DFT results

| crystal | space group | method | result | experiment |
|---|---|---|---|---|
| WCo6Al5 | Cmmm | DFT (r2SCAN) | stiffness coefficient c11 369 GPa; stiffness coefficient c12 64.2 GPa; stiffness coefficient c13 141 GPa; stiffness coefficient c22 366 GPa; stiffness coefficient c23 137 GPa; stiffness coefficient c33 287 GPa | - |
| LiYMo2O8 | P-1 | DFT (r2SCAN) | stiffness coefficient c24 -3.1 GPa; stiffness coefficient c25 6.8 GPa; stiffness coefficient c26 0.7 GPa; stiffness coefficient c34 -9.2 GPa; stiffness coefficient c35 9.2 GPa; stiffness coefficient c36 -4.0 GPa | - |
| Y4Rh2Zn5 | P2/m | DFT (r2SCAN) | stiffness coefficient c44 34.5 GPa; stiffness coefficient c55 21.6 GPa; stiffness coefficient c66 18.8 GPa; stiffness coefficient c15 -3.4 GPa; stiffness coefficient c25 -0.5 GPa; stiffness coefficient c35 1.0 GPa | - |
| RbNp(SO4)2 | P21/c | DFT (r2SCAN) | stiffness coefficient c44 18.1 GPa; stiffness coefficient c55 17.8 GPa; stiffness coefficient c66 24.3 GPa; stiffness coefficient c15 7.3 GPa; stiffness coefficient c25 3.9 GPa; stiffness coefficient c35 12.2 GPa | - |
| MgPd14Bi | P4/mmm | DFT (r2SCAN) | stiffness coefficient c11 236 GPa; stiffness coefficient c12 104 GPa; stiffness coefficient c13 153 GPa; stiffness coefficient c33 186 GPa; stiffness coefficient c44 68.4 GPa; stiffness coefficient c66 21.4 GPa | - |
| Mn3Co2RuAs3 | Amm2 | DFT (r2SCAN) | stiffness coefficient c44 72.5 GPa; stiffness coefficient c55 53.1 GPa; stiffness coefficient c66 54.0 GPa | - |
| MgZr2Pd2 | P4/mbm | DFT (r2SCAN) | stiffness coefficient c11 160 GPa; stiffness coefficient c12 105 GPa; stiffness coefficient c13 101 GPa; stiffness coefficient c33 174 GPa; stiffness coefficient c44 49.0 GPa; stiffness coefficient c66 59.7 GPa | - |
| Y2Rh2Ag | P4/mbm | DFT (r2SCAN) | stiffness coefficient c11 140 GPa; stiffness coefficient c12 91.3 GPa; stiffness coefficient c13 90.6 GPa; stiffness coefficient c33 131 GPa; stiffness coefficient c44 38.6 GPa; stiffness coefficient c66 35.2 GPa | - |
| YZnGe | P6_3/mmc | DFT (r2SCAN) | stiffness coefficient c11 202 GPa; stiffness coefficient c12 61.7 GPa; stiffness coefficient c13 39.0 GPa; stiffness coefficient c33 128 GPa; stiffness coefficient c44 59.9 GPa | - |
| SrAu2Zn2 | I4/mmm | DFT (r2SCAN) | stiffness coefficient c11 87.0 GPa; stiffness coefficient c12 54.7 GPa; stiffness coefficient c13 68.0 GPa; stiffness coefficient c33 101 GPa; stiffness coefficient c44 22.3 GPa; stiffness coefficient c66 11.0 GPa | - |
| NiAl2TeO6 | C2/c | r²SCAN+U | stiffness coefficient c46 4.9 GPa | - |
| Mg2FeNb2O8 | C2/c | r²SCAN+U | stiffness coefficient c46 -0.1 GPa | - |
| Mn3Ga2Al | Cmmm | DFT (r2SCAN) | stiffness coefficient c44 96.9 GPa; stiffness coefficient c55 97.0 GPa; stiffness coefficient c66 79.0 GPa | - |
| Ti4Fe7Ge6 | Im-3m | DFT (r2SCAN) | stiffness coefficient c11 194 GPa; stiffness coefficient c12 92.4 GPa; stiffness coefficient c44 68.4 GPa | - |
| Zn4B6O13 | I-43m | DFT (r2SCAN) | stiffness coefficient c11 316 GPa; stiffness coefficient c12 145 GPa; stiffness coefficient c44 102 GPa | C11 = 312.2 GPa (ultrasonic resonance), C12 = 137.6 GPa (ultrasonic resonance), C44 = 102.3 GPa (ultrasonic resonance) |
| Li2AlO(BO3) | P2_1/c | DFT (r2SCAN) | stiffness coefficient c44 50.1 GPa; stiffness coefficient c55 55.8 GPa; stiffness coefficient c66 46.6 GPa; stiffness coefficient c15 35.8 GPa; stiffness coefficient c25 4.4 GPa; stiffness coefficient c35 37.3 GPa | - |
| SrAuScTe3 | P2_1/m | r²SCAN+rVV10 | stiffness coefficient c46 -1.8 GPa | - |
| BaTa2O6 (barium metatantalate) | C2/m | DFT (r2SCAN) | stiffness coefficient c11 132 GPa; stiffness coefficient c12 70.8 GPa; stiffness coefficient c13 70.5 GPa; stiffness coefficient c22 240 GPa; stiffness coefficient c23 51.7 GPa; stiffness coefficient c33 146 GPa | - |
| C11H13N2O5PZn | P21 | r²SCAN+rVV10 | stiffness coefficient c44 2.9 GPa; stiffness coefficient c55 4.9 GPa; stiffness coefficient c66 13.6 GPa; stiffness coefficient c15 0.7 GPa; stiffness coefficient c25 -3.0 GPa; stiffness coefficient c35 4.9 GPa | - |
| SrCa2SiO | P4/mmm | DFT (r2SCAN) | stiffness coefficient c11 125 GPa; stiffness coefficient c12 34.9 GPa; stiffness coefficient c13 21.8 GPa; stiffness coefficient c33 139 GPa; stiffness coefficient c44 43.4 GPa; stiffness coefficient c66 60.6 GPa | - |
| NdMn12 | I-4m2 | DFT (r2SCAN) | stiffness coefficient c11 169 GPa; stiffness coefficient c12 -2.9 GPa; stiffness coefficient c13 31.8 GPa; stiffness coefficient c33 125 GPa; stiffness coefficient c44 61.7 GPa; stiffness coefficient c66 40.1 GPa | - |
| LaMg2Ag2 | I4/mmm | DFT (r2SCAN) | stiffness coefficient c11 60.7 GPa; stiffness coefficient c12 53.2 GPa; stiffness coefficient c13 49.4 GPa; stiffness coefficient c33 83.2 GPa; stiffness coefficient c44 23.2 GPa; stiffness coefficient c66 18.9 GPa | - |
| Ca2Ir2Al | C2/c | DFT (r2SCAN) | stiffness coefficient c11 165 GPa; stiffness coefficient c12 69.5 GPa; stiffness coefficient c13 88.9 GPa; stiffness coefficient c22 118 GPa; stiffness coefficient c23 57.7 GPa; stiffness coefficient c33 146 GPa | - |
| VW2Mo5 | I4/mmm | DFT (r2SCAN) | stiffness coefficient c11 491 GPa; stiffness coefficient c12 169 GPa; stiffness coefficient c13 169 GPa; stiffness coefficient c33 493 GPa; stiffness coefficient c44 110 GPa; stiffness coefficient c66 111 GPa | - |